Computed values

optB88-vdW run on Y3ScC2S2 [P3m1, No. 156] finished: mean density of states in a window of roughly ±0.2 eV centred on EF = 0.036 states/eV per atom
DFT-r2SCAN run on Y6Bi17CoO36 [P1, No. 1] finished: volume = 17.2 Å³ per atom
AM05 run on L12 CrPt3 finished: mean density of states in a window of roughly ±0.4 eV centred on EF = 1.092 states/eV per atom, spin polarization ratio near the Fermi energy = 58.85 %, largest single-site spin moment (m_max) = 2.659 μ_B [experimental value: ordered moment 2.88 μB (for Cr, polarized neutron diffraction)]
DFT-r2SCAN run on Ca3AsN [Pnma] finished: bulk/shear modulus ratio = 1.32, longitudinal sound velocity vL = 6.35 km s⁻¹, transverse sound velocity = 3.90 km s⁻¹, vm = 4.30 km s⁻¹, θD = 462 K, amorphous limit of the lattice thermal conductivity = 1.0 W/m-K